First-principles data

According to r2SCAN with spin–orbit coupling, electrons in Li2Nb4O11 (space group C2/m) has a Seebeck coefficient at 900 K (doping 1e+18 per cm³) of -699 μV/K, a Seebeck coefficient at 900 K (doping 1e+19 per cm³) of -500 μV/K, a Seebeck coefficient at 900 K (doping 1e+20 per cm³) of -302 μV/K and a Seebeck coefficient at 900 K (doping 1e+21 per cm³) of -104 μV/K. According to r2SCAN+U, CaCr(CO3)2 (space group P-1, No. 2) has an elastic constant (C44) of 35.0 GPa, an elastic constant (C55) of 41.3 GPa, an elastic constant (C66) of 53.6 GPa, an elastic constant (C14) of -28.6 GPa, an elastic constant (C15) of 15.0 GPa and an elastic constant (C16) of -15.6 GPa. At the r2SCAN level, Ca5Ga5Sn (space group P-6m2, No. 187) shows a nearest neighbours (Ga–Ga) of 2.63 Å, a nearest neighbours (Ca–Ga) of 3.00 Å and a nearest neighbours (Ca–Sn) of 3.18 Å. According to r2SCAN, TiNbCu4 (space group Immm) has an elastic constant (C44) of 52.4 GPa, an elastic constant (C55) of 90.9 GPa and an elastic constant (C66) of 53.5 GPa. According to r2SCAN, Zr4CuAl (space group I422, No. 97) has an absorption of a small sphere in water (400 to 700 nm) of 15 μm²/μm³ and an absorption of a small sphere in water (700 to 1350 nm) of 3.8 μm²/μm³. According to r2SCAN, ordered Cd0.25Hg0.25Zn0.5Te (space group R3m, No. 160) has a lattice constant a of 4.477 Å, a lattice constant c of 44.11 Å, a density of 6.208 g/cm³ and a mean distance to the nearest neighbour of 2.712 Å. At the r2SCAN level, Ag (space group R-3m, No. 166) shows a resistivity from phonons at 300 K (in the basal plane) of 2.048 μΩ cm, a resistivity from phonons at 300 K (along c) of 1.974 μΩ cm, an electron-phonon coupling constant λ of 0.156 and an electrons' mean free path at 300 K of 43.92 nm. Experimentally, Ag (Fm-3m) has a resistivity of 1.63 μΩ cm (bulk), a resistivity of 1.62 μΩ cm (bulk) and an electron–phonon coupling constant of 0.1 (point-contact (transport-like) lambda, free-electron model, point-contact spectroscopy). According to PBEsol, Cs2GaH4F (space group P4/mmm, No. 123) has a hole mass (harmonic mean over directions) of 0.680 m_e, a shear modulus (Hill average) of 13.00 GPa, a Young's modulus (Hill average) of 32.37 GPa, an elastic constant C11 of 40.79 GPa and an elastic constant C12 of 1.36 GPa. According to PBEsol, a magnesium substitutional on cobalt in Co2B (space group I4/mcm, No. 140) (site fraction 1/16) has a density of states within about 0.4 eV of the Fermi level of 0.994 states/eV per atom, a spin polarisation near the Fermi level of -41.30 %, a net spin moment of the cell of 12.07 μB and a largest spin moment on one atom of 1.224 μB. At the PBEsol level, Cr2TiTe2Se2 (space group Cm, No. 8) (1:1 superlattice) shows a density of states within about 0.4 eV of the Fermi level of 0.600 states/eV per atom, a spin polarisation near the Fermi level of 30.32 % and a largest spin moment on one atom of 3.156 μB. According to r2SCAN, Mn2VO5 (space group Pnma, No. 62) (remark: the magnetic order is undecided) has a net moment of 0.12 μB/atom. According to r2SCAN+rVV10, HfO2-ZrO2-SiO2 glass (molar ratio 67:20:13) (remark: a learned potential made the glass; this method failed its lab check; its conductivities tend to be low) has a Allen-Feldman thermal conductivity (600 K) of 0.963 W/(m K). According to r2SCAN+rVV10 with HSE06 band edges, Fddd InOF(011) on P42/mnm SnO2(110) has a valence offset (film less substrate) of 0.334 eV and a conduction offset (film less substrate) of 0.625 eV. According to r2SCAN, Y3Ir2AuZn3 (space group P-62m) has a resistivity times mean free path along worst axis of 33.9 ×10⁻¹⁶ Ω m². At the r2SCAN level, MgZn2Se3 (space group Cc, No. 9) shows an electronic permittivity by r2SCAN of 5.56. According to r2SCAN, CaRu4B4 (space group P42/n, No. 86) has a unscreened plasma energy of free electrons of 2.24 eV, a least unscreened plasma energy over polarisations of 2.02 eV, a lowest plasmon of 20.91 eV, a sunlight absorbed by an opaque piece of 49 %, a daylight through a 10 nm film of 23 % and a width of hyperbolic range of 0.00 eV. At the r2SCAN level, Y(HCO2)3 (space group R3m) shows a mean Bader charge (Y) of 2.37 e, a mean Bader charge (H) of 0.14 e, a mean Bader charge (C) of 1.67 e and a mean Bader charge (O) of -1.30 e. According to r2SCAN+rVV10 with HSE06 band edges, Te on Hg's site in HgZnTe2 (space group P-4m2) has a unpaired electrons (charge +2) of 0.00, a unpaired electrons (charge +1) of 1 and a unpaired electrons (charge 0) of 0.00. According to r2SCAN shifted to the HSE06 gap with spin–orbit coupling, ordered Rb0.5Li0.5BiMo2O8 (space group C2/c, No. 15) has a refractive index at long wavelengths of 2.22, an electronic permittivity of 4.93, a refractive index at 589 nm of 2.31, a birefringence at long wavelengths of 0.065, a birefringence at 589 nm of 0.083 and a Abbe number of 17. At the r2SCAN level, Ba3SiO (space group Imma, No. 74) (under 3 GPa pressure) shows a lowest optical phonon at the zone centre (negative if imaginary) of 10.63 cm⁻¹. At the SCAN level, InGa2TeSe2 (space group P3m1, No. 156) (remark: doubtful: it includes the strain energy of another functional's geometry) shows an energy of formation of -0.52 eV/atom. At the r2SCAN level, LiCmTiO4 (space group P4/nmm, No. 129) shows an electron density of states mass of 2.5 m_e, an effective density of conduction states at 300 K of 9.9e+19 per cm³, a distance to the next conduction band of its spin of 0.00 eV, a hole mass of 2.3 m_e, a hole density of states mass of 8.0 m_e and an effective density of valence states at 300 K of 5.6e+20 per cm³. At the HISS level, the (100) surface of CoCrAs2 (space group Pmn21) (10.4 Å film) shows a calculated band gap of 0.00 eV. At the r2SCAN+rVV10 level, the Ir(110)–single-layer MoTe2 interface shows a unrelaxed work of separation of 1.761 J/m², a spacing of 2.37 Å and a work function of the contact of 4.967 eV. At the vdW-DF3-opt2 level, rock-salt NaI shows an isotropic shear modulus of 10.1 GPa, an isotropic Young's modulus of 25.5 GPa, an isotropic Poisson's ratio of 0.260, an elastic constant C11 of 38.3 GPa, an elastic constant C12 of 7.4 GPa and an elastic constant C13 of 7.4 GPa. In experiments on it, the shear modulus is 8.5 GPa (polycrystal, 298 K), the Young's modulus is 22 GPa, the Poisson's ratio is 0.271 (rock salt, single crystal, 295 K, Hill average of single-crystal constants, ultrasonic pulse), the C11 is 30.25 GPa (NaCl structure, single crystal, 298 K, adiabatic, ultrasonic) and the C12 is 8.8 GPa (295 K). According to r2SCAN, ScCo2B4 (space group Immm, No. 71) has a unscreened plasma energy of free electrons of 2.80 eV, a lowest plasmon of 22.54 eV, a sunlight absorbed by an opaque piece of 46 %, a daylight through a 10 nm film of 22 % and a mean interband ε2 from 800 to 2500 nm of 33. At the PBEsol level, TiNbO4 (space group I-4m2, No. 119) (remark: doubtful: the cells may be in different spin or electronic states, so their differences needn't come from the stated change) shows a density of states within about 0.2 eV of the Fermi level of 0.634 states/eV per atom. According to r2SCAN+U, Lu5Cu3O12 (space group P1, No. 1) has a density of 8.42 g/cm³ and an energy above competing phases of 74 meV/atom. According to r2SCAN, Y6Pt7Zn (space group R-3, No. 148) has an energy of formation of -1.19 eV/atom. According to r2SCAN, Zr2Ni2In (space group P4/mbm) has a plasma frequency of 3.57 eV, a rms Fermi velocity of 3.83 ×10⁵ m/s, a resistivity times mean free path of 15.6 ×10⁻¹⁶ Ω m², a lowest plasma frequency of 2.43 eV, a highest plasma frequency of 5.14 eV and a resistivity times mean free path along best axis of 8.08 ×10⁻¹⁶ Ω m². According to a hybrid's calculation of manganese's light (HSE06 ΔSCF on r2SCAN+U's structure, scaled to measurement), Tl2Mg3Cl8 (space group C2/m, No. 12) has an energy of Mn²⁺'s emission of 1.982 eV. According to r2SCAN, the chlorine–aluminum complex (Cl_{Te}–Al_{Zn}) in zinc-blende ZnTe (remark: Al_Zn–Cl_Te can rearrange into a lower defect) has a metastable transition level above valence band (+2/+1) of 1.37 eV.